DFT results

| Formula | Space group | Case | Theory | Result | observed |
|---|---|---|---|---|---|
| Hg3Cs2I8 | Cm | - | DFT (r2SCAN) | lattice constant a 7.516 angstrom; unit cell dimension b 22.346 angstrom; unit-cell parameter c 7.921 angstrom; lattice angle β 109.52 deg | - |
| VTa2NbC4 | R3m | - | DFT (r2SCAN) | lattice constant a 3.118 angstrom; unit-cell parameter c 30.30 angstrom | - |
| Ni2HfSi2 | I4/mmm | - | DFT (r2SCAN) | lattice constant a 3.722 angstrom; unit-cell parameter c 9.608 angstrom; mass per unit volume 8.784 g/cm³; nearest-neighbor distance averaged over all atoms 2.370 angstrom; minimum distance from Hf to its nearest neighbors 2.871 angstrom; maximum first-shell bond length around hafnium 3.039 angstrom | - |
| In5ZnCa | P4/mmm | - | DFT (r2SCAN) | lattice constant a 4.830 angstrom; unit-cell parameter c 7.469 angstrom | - |
| scandium aluminate perovskite | Pnma | - | hybrid DFT (HSE06) | lattice constant a 5.212 angstrom; unit cell dimension b 7.209 angstrom; unit-cell parameter c 4.923 angstrom; mass per unit volume 4.306 g/cm³; nearest-neighbor distance averaged over all atoms 1.923 angstrom; average bond length from Al to its 6 closest atoms 1.899 angstrom | a = 5.232, b = 7.204, c = 4.937 Å (diffraction, on the paper's own axes), density = 4.28 g/cm³ (perovskite) |
| MgPdCuSi | F-43m | - | DFT (r2SCAN) | lattice constant a 6.045 angstrom; mass per unit volume 6.686 g/cm³; nearest-neighbor distance averaged over all atoms 2.618 angstrom | - |
| palladium iodate | Pbca | - | DFT (r2SCAN) | lattice constant a 6.052 angstrom; unit cell dimension b 6.135 angstrom; unit-cell parameter c 14.772 angstrom | a = 5.839, b = 6.037, c = 15.071 Å (293 K, diffraction, on the paper's own axes) |
| ZnBe2SSe2 | Cmc21 | - | hybrid DFT (HSE06) | lattice constant a 11.00 angstrom; unit cell dimension b 6.409 angstrom; unit-cell parameter c 6.086 angstrom; mass per unit volume 4.231 g/cm³; nearest-neighbor distance averaged over all atoms 2.186 angstrom | - |
| TiPd9Al2 | P4/mmm | - | DFT (r2SCAN) | lattice constant a 3.889 angstrom; unit-cell parameter c 11.58 angstrom | - |
| Ga2Co2Sr | I4/mmm | - | DFT (r2SCAN) | lattice constant a 4.170 angstrom; unit-cell parameter c 10.29 angstrom | - |
| Al6BAs7 | R3m | Ga-on-Al substitution (Ga_Al) (site 2 of 6), 1 in 24 | DFT (r2SCAN) | lattice constant a 3.937 angstrom; unit-cell parameter c 67.76 angstrom; ⟨dNN⟩ (dopant site, 4-fold coordination) 2.437 angstrom; relative change in volume per atom -0.019 % | - |
| RhRu2Ti3 | P4/mmm | - | DFT (r2SCAN) | lattice constant a 3.087 angstrom; unit-cell parameter c 9.167 angstrom; mass per unit volume 8.526 g/cm³; nearest-neighbor distance averaged over all atoms 2.654 angstrom; average bond length from Rh to its 8 closest atoms 2.679 angstrom | - |
| B2 AuEr | - | - | PBE+D3 | lattice constant a 3.523 angstrom | a = 3.535 Å (CsCl type, 298 K) |
| InAg2RhLa4 | R-3m | +3% biaxial strain in the (0001) plane | DFT (r2SCAN) | lattice constant a 5.551 angstrom; unit-cell parameter c 25.28 angstrom; mass per unit volume 7.306 g/cm³; nearest-neighbor distance averaged over all atoms 3.082 angstrom; minimum distance from Ag to its nearest neighbors 3.193 angstrom; maximum first-shell bond length around silver 4.036 angstrom | - |
| AlZr3N | Cmcm | +1.6% biaxial strain in the (010) plane | DFT (r2SCAN) | lattice constant a 3.426 angstrom; unit cell dimension b 11.40 angstrom; unit-cell parameter c 9.131 angstrom; mass per unit volume 5.858 g/cm³; nearest-neighbor distance averaged over all atoms 2.411 angstrom; minimum distance from N to its nearest neighbors 2.273 angstrom | AlZr3N (Cmcm): a = 3.369, b = 11.498, c = 8.982 Å (single crystal, single-crystal X-ray diffraction, on the paper's own axes) |
| Cu4Ni | I4/mmm | - | DFT (r2SCAN) | lattice constant a 2.514 angstrom; unit-cell parameter c 17.76 angstrom; mass per unit volume 9.255 g/cm³; nearest-neighbor distance averaged over all atoms 2.496 angstrom | - |